Simulation summary

When Mn3AlH in P4mm (element: H) is calculated with r2SCAN, the average binding energy of the H atoms is 0.40 eV per atom, the (V_filled − V_empty)/V_empty for H insertion is -1.6 %, the E_hull of the fully H-depleted phase (that phase excluded from the hull) is 24 meV atom⁻¹, the magnitude of the volume expansion relative to the H-free host is 1.6 % and the average binding energy E_b of hydrogen is 0.40 eV.
We ran PET-OMAD-S (machine-learned potential) on beta-MoB in Cmcm (remark: without LO-TO splitting) and found that its highest-frequency Γ mode without LO–TO splitting is 668 cm^-1.
When NaSrCu2P2 in P-3m1 is calculated with r2SCAN, the magnetization M is 0.0 μB/atom.
We ran r2SCAN on tetragonal CsReO4 in I41/amd and found that its average volume per atom is 21 Å^3/atom.
We ran PBEsol on ordered Zr0.25Ti0.75N in Pm-3m and found that its longitudinal acoustic velocity (polycrystalline average) is 9.395 km s⁻¹, its speed of sound (shear waves, polycrystal) is 5.527 km s⁻¹ and its Debye temperature derived from elastic moduli is 845.1 K.
When RuO2 in P42/mnm is calculated with LDA, the N(E) within ~0.2 eV of E_F is 0.567 states/eV per atom.
When MgSe (Fm-3m) is measured, the bulk modulus is 62.8 GPa (powder, energy-dispersive X-ray diffraction under pressure). We ran PBE on rock-salt MgSe and found that its B_0 is 61 GPa.
We ran PBE on Na3GdI6 in C2/m and found that its magnetization M is 0.7 μB/atom.
When Bi substituting for Hf in HfSiO4 in F-43m (1 in 4) is calculated with PBEsol (remark: doubtful), the ΔE_sub is 8.6 eV.
When TiWAl6 in P4/mmm is calculated with EAM (force field) (remark: doubtful: it relaxed to a cell whose proportions differ from the given one's by over 8%), the lowest q = 0 optical phonon frequency ν_opt (minus sign if imaginary) is 85.05 cm^-1.
When Ta3NiN in Cmcm is calculated with r2SCAN, the E_f is -0.7 eV per atom.
When CuFeBr4 in P-42c is calculated with r²SCAN+U, the magnetization M is 0.0 μB/atom.
When ordered Cd0.5Zn0.5S in R3m is calculated with PBEsol, the length of lattice vector a is 3.941 angstrom, the cell length c is 19.56 angstrom, the volumetric mass density is 4.581 g cm⁻³ and the average nearest-neighbor distance ⟨d_NN⟩ is 2.371 angstrom.
When ordered Ta0.5Nb0.5Mo in Fm-3m is calculated with PET-MAD-S 1.6 (machine-learned potential), the longitudinal acoustic velocity (polycrystalline average) is 4.738 km s⁻¹, the speed of sound (shear waves, polycrystal) is 2.527 km s⁻¹ and the Debye temperature derived from elastic moduli is 328.1 K.
When tetragonal CsO2 (+2% biaxial strain in the (110) plane) is calculated with PBEsol, the N(E) within ~0.2 eV of E_F is 2.154 states/eV per atom, the average Fermi velocity is 0.929 10⁵ m/s, the orientationally averaged unscreened plasma frequency is 1.809 eV, the orientation-averaged ρλ product is 14.27 10⁻¹⁶ Ω m², the strain energy is 3.438 meV atom⁻¹ and the average in-plane stress (σ_xx + σ_yy)/2 (tensile > 0) is 0.996 GPa.
We ran PBE on CsNaAg4Te3 in P4/mmm and found that its volumetric mass density is 6.17 g cm⁻³, its energy relative to competing phases is 31 meV atom⁻¹ and its energy of cohesion is 2.55 eV per atom.
We ran r²SCAN+rVV10 on Na3AlBi2 in Ibam and found that its lowest zone-centre optical mode frequency is 45 cm^-1 and its top of the phonon spectrum at Γ with the LO–TO correction applied is 281 cm^-1.
We ran r2SCAN on YScSb2 in P4/mmm and found that its line resistivity at 8 nm linewidth and 300 K (square cross-section, r2SCAN) is 70.5 micro-ohm cm.
We ran rSCAN on In2Ga3AlAs3P3 in P1 (remark: doubtful: it includes the strain energy of another functional's geometry) and found that its E_f is -0.5 eV per atom.
We ran r2SCAN on CuScSeS in P3m1 and found that its average volume per atom is 19 Å^3/atom.
We ran PBEsol on the (100) surface of Sc2Ni2In in P4/mbm (3.5 Å film) and found that its average nearest-neighbor distance ⟨d_NN⟩ is 2.462 angstrom, its film thickness (nucleus to nucleus) is 2.366 angstrom and its minimum nearest-neighbour distance is 2.440 angstrom.
When ordered W0.25Mo0.75Se0.5Te1.5 in P3m1 (-2.4% biaxial strain in the (0001) plane) is calculated with rVV10, the average volume per atom is 24 Å^3/atom.
When bcc Li is calculated with PBE, the N(E) within ~0.4 eV of E_F is 0.491 states/eV per atom.
We ran r²SCAN+rVV10 on CsYO2 in P63/mmc and found that its average volume per atom is 18 Å^3/atom.